Simulation summary

compound	symmetry	case	method	volume [Å³ per atom]	observed
cesium silver cadmium bromide (Cs₃AgCd₂Br₈)	P3̄m1	-	r2SCAN+rVV10	37	-
La6MoO12	R-3	-	HSE	16	-
ordered Mg₀.₇₅Hg₀.₂₅O	P4/nmm	-	HSE	11	-
L12 NbRu₃	-	-	rMS-RPBEl	14	-
SbP₃	R3	-	r²SCAN	23	-
lanthanum zinc antimonide (La₂ZnSb₄)	P4̄m2	-	r2SCAN+rVV10	28	-
Na2Pt4Sb3	Cmce	-	r²SCAN	20	-
NpB2O6	C2	-	r2SCAN+rVV10	12	-
TlAlPAs	Pmm2	-	GGA-PBEsol	25	-
Mg₂Zn₂S₃Te	Cmmm	-	AM05	19	-
Ta4NiCo	I422	+1.5% uniaxial strain along [001]	r²SCAN	15	-
B2 CoGa	-	at 5 GPa	HSE	11	CoGa (Pm-3m) at ambient pressure: volume 11.92 Å³/atom (diffraction)
RbNaZrCl6	P-31c	-	r2SCAN+rVV10	31	-
ordered Mg₀.₇₅Zn₀.₂₅O	R3̄m	-	GGA-PBEsol	9	-
Ge₂Sn₂STe₃	P4mm	-	GGA-PBEsol	27	-
CoTe5	P2/m	at 3 GPa	BEEF-vdW	28	-
normal spinel MgAl₂O₄	-	-	DFT-LDA	9	volume 9.87 Å³/atom (diffraction)
potassium aluminum telluride (KAlTe₂)	I4/mcm	-	TPSS	33	-
SnIn₂GeP₄	Fmm2	-3% biaxial strain in the (001) plane	GGA-PBEsol	23	-
Ag-Al compound Ag₇Al₂	P3̄m1	-	r²SCAN	17	-
cobalt protactinium oxide (CoPaO₄)	P4/nbm	-	r2SCAN+U	12	-
NiPS₄	C2/m	-	r2SCAN+rVV10	17	-
radium silicide (RaSi)	P2₁2₁2₁	-	r²SCAN	34	-
V-Pt compound V₂Pt₃	Immm	+1.5% biaxial strain in the (100) plane	GGA-PBEsol	14	-
Y-Ag-In compound Y₆AgIn₅	Cmmm	+1.6% uniaxial strain along [001]	GGA-PBEsol	25	-
Hg₂Cd₃S₃Se₂	Imm2	-	r²SCAN	27	-
La4Ti3O12	R-3	at 6 GPa	r²SCAN	12	La4Ti3O12 (R-3) at ambient pressure: volume 12.33 Å³/atom (diffraction)
Cs₂Al₂O(PO₄)₂	P1̄	-	r²SCAN	17	-
Y-Pd-Al compound Y₂PdAl₃	P6₃/mmc	-	r²SCAN	20	-
FeGeOSe	Pca21	-	r²SCAN	19	-
Zr-Fe-Pt compound Zr₂FePt₉	P4/mmm	-	r²SCAN	16	-
Si₇C₇F	P3̄m1	-	r2SCAN+rVV10	11	-